DFT results

Crystal  Symmetry  System  expt.  Theory  Remark  Result
In<sub>3</sub>TlCs<sub>2</sub>F<sub>12</sub>  R-3m  -  -  r2SCAN  -  effective hole mass parallel to the ab plane 8.8 m₀
Rb4Ce3USe8  R-3m  -  -  r2SCAN+rVV10  -  distance between the nearest uranium and selenium atoms 2.98 Å; distance between the nearest cerium and selenium atoms 3.00 Å; distance between the nearest rubidium and selenium atoms 3.44 Å
Ga<sub>3</sub>Cu<sub>3</sub>SiSe<sub>8</sub>  P-4  -  -  r2SCAN  -  density of states effective mass for electrons 0.15 m₀; effective density of states for electrons at room temperature 1.5e+18 cm^-3; energy separation to the next conduction band 0.73 eV; hole mass 1.0 m₀; m<sub>h</sub>* (DOS) 2.3 m₀; valence-band effective DOS at room temperature 8.9e+19 cm^-3
RhPdLa<sub>2</sub>O<sub>6</sub>  C2/m  -  -  r2SCAN  -  distance between the nearest rhodium and oxygen atoms 1.98 Å; distance between the nearest palladium and oxygen atoms 2.01 Å; distance between the nearest lanthanum and oxygen atoms 2.33 Å
beta-Si<sub>3</sub>N<sub>4</sub>  -  Pt incorporated on the Si sublattice, in the growth that favours it most  -  r2SCAN with HSE06 band edges  -  defect formation energy ΔH<sub>D</sub>,q (q = -4, E<sub>F</sub> = E<sub>V</sub>) 21.40 eV
Ca<sub>3</sub>AlGa<sub>2</sub>Si<sub>2</sub>NbO<sub>14</sub>  C2  -0.5% uniaxial strain along [100]  -  PBEsol  -  mean atomic volume 12.0 Å³/atom
C<sub>5</sub>H<sub>5</sub>N<sub>3</sub>S<sub>3</sub>(10-1)  C2/c  -  -  r2SCAN+rVV10  -  surface energy γ 0.13 J/m^2
Na2SO4  Cmcm  -  volume = 12.57 Å³/atom (diffraction)  r2SCAN  -  mean atomic volume 12.3 Å³/atom
CeK<sub>2</sub>CsF<sub>6</sub>  R3  -  -  r2SCAN+U  -  Cs 5p electron count per atom (filled states) 5.9; normalized first moment of the occupied Cs 5p projected density of states about the VBM -9.02 eV; K 3p electron count per atom (filled states) 6.0; normalized first moment of the occupied K 3p projected density of states about the VBM -13.97 eV; Ce 5d electron count per atom (filled states) 1.0; normalized first moment of the occupied Ce 5d projected density of states about the VBM -5.73 eV
AuMg<sub>4</sub>Sr(101)  Pmma  terminated by half a plane of Mg over Sr  -  r2SCAN  -  mean tensile surface stress (τ<sub>11</sub> + τ<sub>22</sub>)/2 0.5 N/m
Sc<sub>3</sub>LuO<sub>6</sub>  R-3  -  -  r2SCAN  -  lowest optical phonon frequency at Γ (imaginary shown as negative) 118.9 cm⁻¹; mean κ<sub>lat</sub> (T = 300 K) 8.586 W/mK; lattice thermal conductivity κ<sub>⊥</sub> (normal to c) at room temperature 9.644 W/mK; κ<sub>L</sub>,c(300 K) 6.468 W/mK; mean κ<sub>lat</sub> of the monoisotopic crystal at room temperature 8.588 W/mK
Zn<sub>4</sub>Pd<sub>2</sub>Ca<sub>3</sub>  C2/m  -  -  r2SCAN  -  Ca 3d partial density of states at the Fermi level per eV per Ca atom 0.55; Pd 4d partial density of states at the Fermi level per eV per Pd atom 0.16; Zn 3d partial density of states at the Fermi level per eV per Zn atom 0.007
Hf3Cu2Ge3  Cmcm  -  -  r2SCAN  -  ε″ (interband, 3 eV) 14; ε″ (interband, 5 eV) 11
Cs2S  P63/mmc  -  -  r2SCAN+rVV10  -  mean Bader effective charge Q<sub>B</sub> of Cs 0.74 e; mean Bader effective charge Q<sub>B</sub> of S -1.48 e
NaMnInCl4  P21/m  -  -  r2SCAN+U+rVV10  -  mean Bader effective charge Q<sub>B</sub> of Na 0.89 e; mean Bader effective charge Q<sub>B</sub> of Mn 1.38 e; mean Bader effective charge Q<sub>B</sub> of In 0.83 e; mean Bader effective charge Q<sub>B</sub> of Cl -0.77 e
IrSi contact on BeTe(110)  -  -  -  r2SCAN with HSE06 band edges  this method failed a lab check: a barrier's change between two contacts on one III–V crystal; this method failed a lab check: a barrier's change between two nitrides or other such compounds on Si or Ge  electron Schottky barrier 1.80 eV; hole Schottky barrier 0.61 eV
CuMgCa  Pbcm  neutral Mg antisite on the Ca site, 24-atom cell, from the pure elements  -  r2SCAN+D3(BJ)-ATM  -  formation energy E<sub>f</sub> 0.51 eV
IrPdSb4  P21/c  -  -  r2SCAN  -  ε<sub>1</sub> at 633 nm 11; imaginary dielectric function ε<sub>2</sub>(633 nm) 30
Au<sub>7</sub>Pd<sub>5</sub>  C2/m  -  -  r2SCAN  -  distance between the nearest palladium and gold atoms 2.76 Å; minimum Au–Au interatomic distance 2.78 Å; minimum Pd–Pd interatomic distance 2.79 Å
Ag2HgSnTeS3  P1  temperature: 600, bands: hse06, carriers: holes, doping: 19  -  strained cells' stresses (r2SCAN)  -  P-wave modulus (AMSET input) 65 GPa
Sc3P2S  Immm  -  -  r2SCAN  -  density ρ 3.44 g/cm3; signed distance to the hull of all other phases (positive above) -7 meV atom⁻¹; cohesion energy 5.53 eV per atom; N(E<sub>F</sub>) 0.27 per eV per atom
CuPd<sub>2</sub>Mn  I4/mmm  -  -  r2SCAN  -  zz component of the Mn electric-field-gradient tensor in its principal axis system -1.16 ×10²¹ V/m²; Mn-site field-gradient asymmetry parameter 0.00; absolute value of eQV_zz/h at the manganese nucleus 9.26 MHz; highest-frequency Mn NQR line 2.78 MHz; zz component of the Pd electric-field-gradient tensor in its principal axis system 5.24 ×10²¹ V/m²; Pd-site field-gradient asymmetry parameter 0.00
CuPtPdMg<sub>3</sub>Y<sub>3</sub>  P-6  -  -  r2SCAN  -  bulk modulus K 76 GPa
Ba2SrH3O3Br3  R3  -  -  MACE-MPA-0 (machine-learned potential)  -  bulk modulus K 33 GPa
Pb<sub>2</sub>NaRbAs<sub>2</sub>  P3m1  -  -  MACE-MPA-0 (machine-learned potential)  -  mean atomic volume 33.5 Å³/atom
Sn<sub>2</sub>TaTi<sub>3</sub>  Cmmm  -  -  r2SCAN  -  ε″ (interband, 3 eV) 15; ε″ (interband, 5 eV) 11
ordered Cd<sub>0.25</sub>Zn<sub>0.75</sub>S(110)  P-43m  terminated by CdZnS<sub>2</sub> over S and, on the other side, terminated by S over 2 Zn  -  r2SCAN  -  mean specific surface energy 0.51 J/m^2; mean surface stress (f<sub>xx</sub> + f<sub>yy</sub>)/2 (tension positive) 0.2 N/m
AlCuNiZr  F-43m  -  -  HISS  without LO-TO splitting  maximum zone-center phonon frequency (no LO-TO splitting) 281 cm⁻¹
CuGePSe  R3m  +1.5% biaxial strain in the (10-10) plane  -  SCAN  -  near-Fermi-level density of states (DOS, window half-width ≈ 0.2 eV) 0.140 states/eV per atom
ScMoGe  P4/nmm  -  -  r2SCAN  -  mean Bader effective charge Q<sub>B</sub> of Sc 1.45 e; mean Bader effective charge Q<sub>B</sub> of Mo 0.09 e; mean Bader effective charge Q<sub>B</sub> of Ge -1.54 e
GeBi<sub>2</sub>Po<sub>2</sub>Te<sub>2</sub>  R-3m  -  -  r2SCAN+D4  -  density ρ 8.14 g/cm3; signed distance to the hull of all other phases (positive above) 56 meV atom⁻¹
TiZn15  P-6m2  -  -  r2SCAN  -  mean atomic volume 14.4 Å³/atom